Calculated properties

[r2SCAN] Ti5SiB2 (I4/mcm): plasma frequency = 2.35 eV, rms Fermi velocity ⟨v_F²⟩^(1/2) = 2.09 ×10⁵ m/s, product of resistivity and mean free path = 20.9 ×10⁻¹⁶ Ω m², ωp,min = 2.35 eV, maximum plasma energy ħω_p = 2.36 eV, product of bulk resistivity and mean free path (ρ0λ) along the optimal axis = 19.0 ×10⁻¹⁶ Ω m²
[r2SCAN] orthorhombic AlCuNi (#62): Re(ε) at 633 nm = -5.7, imaginary dielectric function ε2(633 nm) = 16
[r2SCAN] hexagonal GaHf2N (#194): Hf 5d projected DOS at the Fermi level (states/eV per Hf atom) = 0.43, Ga 4s projected DOS at the Fermi level (states/eV per Ga atom) = 0.010, Ga 4p projected DOS at the Fermi level (states/eV per Ga atom) = 0.17, N 2p projected DOS at the Fermi level (states/eV per N atom) = 0.052
[HSE06] α-Al2O3 (R-3c), Ge on Al's site next to Ge on Al's site: E(2+/0) - E_VBM = 5.06 eV, E_CBM - E(2+/0) = 3.05 eV, E(0/2-) - E_VBM = 6.06 eV, E_CBM - E(0/2-) = 2.05 eV
[r2SCAN] cubic ordered Ga0.25Al0.75P (#215) (remark: signs depend on the cell's orientation): d14 (SHG) = 22.3 pm/V
[r2SCAN] rhombohedral InAsF6 (#148): principal EFG component Vzz at the In site = 0.41 ×10²¹ V/m², quadrupole asymmetry parameter for indium = 0.00, magnitude of the In quadrupole coupling constant = 7.58 MHz, highest NQR transition frequency for In = 1.26 MHz, principal EFG component Vzz at the As site = -0.37 ×10²¹ V/m², quadrupole asymmetry parameter for arsenic = 0.00
[HSE06] wurtzite gallium nitride (#186), Ga-site C paired with N-site O (remark: shallow levels aren't counted): highest charge state in which the defect is stable = 2 e, lowest stable charge state q_min = 1 e
[r2SCAN] monoclinic BiNa2SbO4 (#5): DOS effective mass md* of the conduction band = 0.44 m_0, conduction-band effective DOS at 300 K = 7.4e+18 cm^-3, gap to the next-higher conduction band = 1.64 eV, hole mass = 1.1 m_0, mh* (DOS) = 1.6 m_0, effective density of states at the valence band edge at 300 K = 4.9e+19 cm^-3
[r2SCAN+rVV10] wurtzite copper(I) iodide (#186): principal EFG component Vzz at the Cu site = -0.146 ×10²¹ V/m², quadrupole asymmetry parameter for copper = 0.00, magnitude of the Cu quadrupole coupling constant = 0.777 MHz, highest NQR transition frequency for Cu = 0.388 MHz, principal EFG component Vzz at the I site = 1.87 ×10²¹ V/m², quadrupole asymmetry parameter for iodine = 0.00
[r2SCAN] monoclinic Sn2SrF6 (#15): electron eff. mass (17° off the (100) normal) = 0.79 m_0, conduction-band effective mass along b = 1.1 m_0, effective electron mass at 17° to the c direction = 1.3 m_0
[r2SCAN] tetragonal IrCoBaGe2 (#119): mean Bader atomic volume of barium = 25.9 Å3, mean Bader atomic volume of cobalt = 14.1 Å3, mean Bader atomic volume of iridium = 22.6 Å3, mean Bader atomic volume of germanium = 20.3 Å3
[r2SCAN] cubic IrLaSi (#198): a-axis lattice constant = 6.413 angstrom, crystal density = 9.048 g/cm³, mean nearest-neighbour (NN) spacing = 2.602 angstrom, shortest Ir–neighbor distance in the first coordination shell = 2.337 angstrom, longest Ir bond length in the first coordination shell = 2.337 angstrom; vs observed: a = 6.377 Å (cubic IrLaSi type, X-ray powder diffraction)